Computed values

When a neutral vacancy on the Mg sublattice (VMg) in Ag2 Mg1 S4 Sn1 (space group #82) (Mg-rich chemical potentials) is calculated with r²SCAN, the change in total magnetic moment is 0.0 μ_B.

When Ga7 Pt3 (space group #229) is calculated with r²SCAN + spin-orbit coupling (remark: The undoped crystal's own electrons and holes change the coefficient by 10 μV/K or more up to 10²¹ per cm³ at 300 K, up to 10²¹ at 600 K and up to 10²¹ at 900 K, and the second set's often at heavier doping and lower temperature too. Those values, of which some even have their sign reversed, hang on the overlap, and on giving electrons and holes the same relaxation time. HSE06 gives these bands no gap), the intrinsic Seebeck coefficient at 300 K with DOS scattering is -10 uV/K, the intrinsic Seebeck coefficient at 600 K with DOS scattering is -18 uV/K and the intrinsic Seebeck coefficient at 900 K with DOS scattering is -24 uV/K.

When Ga(010) on ZrN(001) is calculated with r²SCAN+rVV10, the ideal work of separation (W_sep) is 1.69 J m⁻², the adhesion work (no more than twice the surface energy of the metal) is 1.69 J m⁻², the Young's contact angle is 74 deg and the separation between the metal and substrate slabs is 2.46 Å.

When Hf2NiPd3 (space group P4mm) is calculated with r²SCAN, the D(EF) with spin-orbit interaction is 0.65 per eV per atom.

When Cr1 Pt3 (space group #139) (magnetic ordering: ferromagnetic) is calculated with MVS, the mean density of states in a window of roughly ±0.4 eV centred on EF is 1.134 states/eV per atom, the DOS spin polarization near EF is 43.10 % and the largest on-site spin moment is 3.278 μ_B. Experimentally, Cr1 Pt3 (Pm-3m) has an ordered moment of 2.88 μB (for Cr, polarized neutron diffraction).

When ZnBeI4 (space group I222) is calculated with r²SCAN+rVV10, the shortest Be–I bond length is 2.44 Å and the shortest Zn–I bond length is 2.61 Å.

We ran r²SCAN+rVV10 on As4 Ba2 Sn2 Sr1 (space group #12) and found that its D(EF) with spin-orbit interaction is 0.12 per eV per atom.

We ran r²SCAN+rVV10 on Cl2 Gd1 Mn2 Y1 (space group #156) and found that its μ_Gd is 7.14 μ_B and its μ_Y is -0.13 μ_B.

We ran r²SCAN on Cu1 Sc1 Si1 (space group #186) and found that its formation enthalpy is -0.7 eV atom⁻¹.

When In1 Y2 Zn6 (space group #164) is calculated with r²SCAN, the CIE 1976 lightness is 80, the CIE 1976 a* coordinate is 1, the CIE 1976 b* coordinate is 3 and the CIELAB chroma is 3.

We ran r²SCAN+rVV10 shifted to the HSE06 gap on Cs3NaCu2Cl6 (space group P-3m1) and found that its RI (long-wavelength limit) is 1.58, its ion-clamped dielectric constant is 2.50, its n at 589 nm is 1.60, its long-wavelength birefringence is 0.028, its 589 nm birefringence is 0.030 and its νd is 38.

When Al1 Cu1 Hg2 S4 (space group #82) is calculated with GGA-PBEsol, the calculated Eg (direct) is 0.233 eV.

When Dy(IO3)3·2H2O (space group #2) is calculated with r²SCAN+rVV10, the shortest H–O bond length is 0.97 Å, the shortest I–O bond length is 1.80 Å and the shortest Dy–O bond length is 2.33 Å.

We ran a learned potential, at 300 K with vibrations, on a structure that the potential relaxed and DFT didn't on Cu2O (space group C2/m) and found that its finite-temperature volume V at 300 K (MLIP, vibrations included) is 12.68 Å³ per atom. In the lab, Cu2O (Pn-3m) shows a volume of 12.96 Å³/atom (diffraction).

When Al1 Co3 O6 (space group #146) is calculated with r²SCAN+U, the bulk elastic modulus is 269 GPa.

We ran r²SCAN on Au1 Ge2 La1 Zn1 (space group #119) and found that its ε″ (interband, 0.5 eV) is 32, its ε″ (interband, 0.75 eV) is 31, its ε″ (interband, 1 eV) is 36, its ε″ (interband, 1.25 eV) is 31, its ε″ (interband, 1.5 eV) is 26 and its ε″ (interband, 2 eV) is 20.

When Cd2(PO4)F (space group C2/c) is calculated with HSE06, the calculated min. direct gap is 4.50 eV and the calculated band gap in the presence of spin-orbit coupling is 4.31 eV.

When VPd5Au2 (space group Pbam) is calculated with r²SCAN, the mean atomic volume is 15 Å³ per atom.

We ran r²SCAN on Al3 Au1 Ba2 (space group #69) and found that its mean atoms-in-molecules (AIM) charge on Ba is 1.23 e, its mean atoms-in-molecules (AIM) charge on Au is -2.10 e and its mean atoms-in-molecules (AIM) charge on Al is -0.12 e.

When Nd on Bi's site in Bi3(TeO6)(BO3) (space group P63) (in the growth that favours it most) is calculated with r²SCAN with HSE06 band edges (remark: further charges may be stable), the ΔHf (EF = E_VBM + Eg/2) is 0.13 eV.

When rock-salt zinc oxide (-0.75% axial strain in the [001] direction) is calculated with DD-RSH-CAM, the calculated Eg (direct) is 4.614 eV. In the lab, unstrained ZnO (wurtzite, P63mc) shows a band gap of 3.37 eV (bulk).

We ran r²SCAN on Fe1 Mn1 N2 (space group #160) and found that its mean atoms-in-molecules (AIM) charge on Mn is 1.44 e, its mean atoms-in-molecules (AIM) charge on Fe is 1.39 e and its mean atoms-in-molecules (AIM) charge on N is -1.41 e.

When B2 Co1 Ni1 V1 W1 (space group #31) is calculated with r²SCAN, the shear modulus μ is 194 GPa and the E is 484 GPa.

When Au2 Ni1 O6 Zn1 (space group #15) is calculated with r²SCAN+U, the Vzz at the Zn nucleus is -5.99 ×10²¹ V/m², the ηQ(Zn) is 0.17, the magnitude of CQ(Zn) is 17.7 MHz, the Zn NQR frequency ν_NQR (highest line) is 5.27 MHz, the Vzz at the Ni nucleus is -1.68 ×10²¹ V/m² and the ηQ(Ni) is 0.45.